crystal  symmetry  case  method  remark  result  experimental value
orthorhombic ScPaS3 (scandium protactinium sulfide)  Cmcm, no. 63  -  DFT (r2SCAN)  -  electric field gradient V_zz at Sc -0.56 ×10²¹ V/m²; EFG asymmetry (Sc) 0.17; magnitude of e²qQ/h at the Sc site 2.95 MHz; highest-frequency Sc NQR line 0.631 MHz  -
monoclinic Ti2RhIrAs2 (titanium rhodium iridium arsenide)  Pm, no. 6  O substituting for As, 1a site (0.37, 0, 0.12), most favorable growth conditions for the defect  r²SCAN with HSE06 band edges  further charges may be stable  formation energy (E_F = E_g/2) 4.91 eV  -
orthorhombic Na2AuSb (sodium gold antimonide)  Cmcm, no. 63  interstitial Na  hybrid DFT (HSE06)  -  E(1+/0) - E_VBM 0.67 eV; E_CBM - E(1+/0) 0.00 eV  -
cubic Nb-Rh-Cu compound NbRhCu4  F-43m, no. 216  -  hybrid DFT (HSE06)  -  computed band gap 0.00 eV  -
rhombohedral Fe-Al compound FeAl  R-3m, no. 166  -  DFT (r2SCAN)  -  V/N 13.2 Å³ per atom  FeAl (Pm-3m): volume = 12.32 Å³/atom (diffraction)
monoclinic Y4GeAsSe2  P2/m, no. 10  -  DFT (r2SCAN)  -  compression modulus 77 GPa  -
orthorhombic V-Mo-Mn compound V6Mo5Mn  Immm, no. 71  -  DFT (r2SCAN)  -  g(E_F) 0.64 per eV per atom  -
monoclinic LiBaNiF6 (lithium barium nickel fluoride)  Cc, no. 9  -  r²SCAN+U  -  E_above_hull 47 meV atom⁻¹; density 4.08 g/cm^3  -
TlCu2O2  Imma  -  r²SCAN shifted to the HSE06 gap  -  refractive index n (λ → ∞) 2.70; high-frequency dielectric constant 7.30; refractive index n (λ = 589 nm) 3.05; static electronic birefringence 0.322; Δn(589 nm) 0.536; photon energy at which the direct absorption coefficient reaches 1 μm⁻¹ 2.46 eV  -
monoclinic Ti2SSe3  Pm, no. 6  +3% strain applied along the [100] axis  rVV10  -  lowest optical phonon frequency at Γ (imaginary shown as negative) -86.24 cm⁻¹  -
Na2LiVF6  P21/c  -  r²SCAN+U  -  magnetization 0.21 T  -
monoclinic NaAg5Br6 (sodium silver bromide)  C2/m, no. 12  -  r²SCAN+rVV10  -  DOS effective mass m_d* of the conduction band 0.24 m_0; electron effective density of states (Nc) at 300 K 2.9e+18 cm^-3; energy distance from the lowest conduction band to the next 2.49 eV; effective mass of holes 1.1 m_0; hole DOS mass m_dh 2.8 m_0; effective density of states at the valence band edge at 300 K 1.2e+20 cm^-3  -
orthorhombic W-Cu-Al compound W2CuAl  Pmmm, no. 47  -  BEEF-vdW  -  ΔH_f 0.19 eV atom⁻¹  -
tetragonal Fe-Mn-Al compound Fe2MnAl  I4mm, no. 107  -  DFT-PBEsol  -  plasma frequency per spin channel 1.8 eV; per-spin electronic density of states D(E_F) 0.66 per eV per atom; λ_ep in each spin channel 1.18; λ_tr (each spin) 1.16  -
tetragonal Fe-Co-Al compound Fe3Co4Al  P4/mmm, no. 123  -  DFT-PBEsol  -  electron-phonon coupling strength in the minority spin channel 0.29; minority-spin transport electron-phonon coupling constant 0.33  -
monoclinic KrF3  P2_1/c, no. 14  at 1 GPa  PET-MAD-S 1.6+D3(BJ) (machine-learned potential)  -  V/N 15.7 Å³ per atom  -
Mg0.125Cd0.125Zn0.75O–Mg0.1875Cd0.125Zn0.6875O heterointerface on ZnO(10−10)  -  -  HSE06 with spin–orbit coupling  this method failed a lab check: barrier for holes  E_v(Mg0.125Cd0.125Zn0.75O) - E_v(Mg0.1875Cd0.125Zn0.6875O) 0.0814 eV  -
Li4SnVO6  C2  -  r²SCAN+U shifted to the HSE06 gap  -  refractive index n (λ → ∞) 1.95; high-frequency dielectric constant 3.81; refractive index n (λ = 589 nm) 2.01; static electronic birefringence 0.150; Δn(589 nm) 0.174; Abbe's number 19  -
orthorhombic Dy2Ir3Ge5 (dysprosium iridium germanide)  Ibam, no. 72  -  DFT (r2SCAN)  -  intensity reflection coefficient at 450 nm 43 %; intensity reflection coefficient at 550 nm 42 %; intensity reflection coefficient at 633 nm 42 %; intensity reflection coefficient at 650 nm 43 %  -
hexagonal Ni2La2GeSi (0001) surface  P-6m2, no. 187  terminated by La over NiSi  DFT (r2SCAN)  -  workfunction 3.20 eV  -
monoclinic NaSrVO4 (sodium strontium vanadium oxide)  P2_1/c, no. 14  -  DFT (r2SCAN)  -  V–O nearest-neighbor distance 1.69 Å; Na–O nearest-neighbor distance 2.36 Å; Sr–O nearest-neighbor distance 2.50 Å  -
monoclinic C10H12As2Cl4O2S2  P2_1/c, no. 14  -  r²SCAN+rVV10  -  E_above_hull 154 meV atom⁻¹; energy of cohesion 4.31 eV atom⁻¹; density 2.09 g/cm^3  -
monoclinic Ag3PdF7 (silver palladium fluoride)  Cm, no. 8  -  DFT (r2SCAN)  without LO-TO splitting  ω_max(Γ) 553 cm⁻¹  -
orthorhombic Li2AgSnF8 (lithium silver tin fluoride)  Cmmm, no. 65  -  DFT (r2SCAN)  -  ΔH_f -2.52 eV atom⁻¹  -
trigonal Sn2Fe10NiBa2O22  P-3m1, no. 164  -  r²SCAN+U shifted to the HSE06 gap  -  computed absorption threshold measured from the band-gap energy 0.58 eV; photon energy at which the direct absorption coefficient reaches 10 μm⁻¹ 3.67 eV; optical absorption coefficient for vertical transitions at a wavelength of 589 nm 0.00 per μm; ideal solar cell efficiency η (thickness L = 0.5 μm, direct absorption) 3.4 %  -
tetragonal Sr2NiPd3As4 (strontium nickel palladium arsenide)  P-4m2, no. 115  -  DFT (r2SCAN)  -  real permittivity ε′ at 633 nm -5.9; imaginary part of the dielectric constant at a wavelength of 633 nm 8.8  -
LaAcIn2Se4  P2/m  -  r²SCAN+rVV10  -  mean atoms-in-molecules (AIM) basin volume for La 22.6 Å³; mean atoms-in-molecules (AIM) basin volume for In 31.1 Å³; mean atoms-in-molecules (AIM) basin volume for Ac 25.8 Å³; mean atoms-in-molecules (AIM) basin volume for Se 37.1 Å³  -
Pt2Se3  R-3m  -  r²SCAN+rVV10  -  DOS at E_F with SOC 0.25 per eV per atom  -
Pd9BiSb2  P4/mmm  121Sb Mössbauer spectrum  DFT (r2SCAN)  -  Sb isomer shift relative to InSb 0.66 mm/s; quadrupolar coupling constant at the Sb nucleus 0.22 mm/s  -
triclinic Na2Mn3O7 (sodium manganese oxide)  P-1, no. 2  -  r²SCAN+U  -  DOS effective mass m_d* of the conduction band 3.9 m_0; electron effective density of states (Nc) at 300 K 1.9e+20 cm^-3; ΔE to next CB (same spin) 0.03 eV; energy separation to the opposite-spin conduction band minimum 0.48 eV; effective mass of holes 16 m_0; hole DOS mass m_dh 11 m_0  -
orthorhombic Na2NpO4 (sodium neptunium oxide)  Pbam, no. 55  -  r²SCAN shifted to the HSE06 gap  -  refractive index n (λ → ∞) 1.91; high-frequency dielectric constant 3.65; refractive index n (λ = 589 nm) 1.96; static electronic birefringence 0.237; Δn(589 nm) 0.272; Abbe's number 27  -
LaH6P3O12  P3  As substituting for P, 1 in 9  SG4  doubtful: it includes the strain energy of another functional's geometry  substitution energy 4.04 eV  -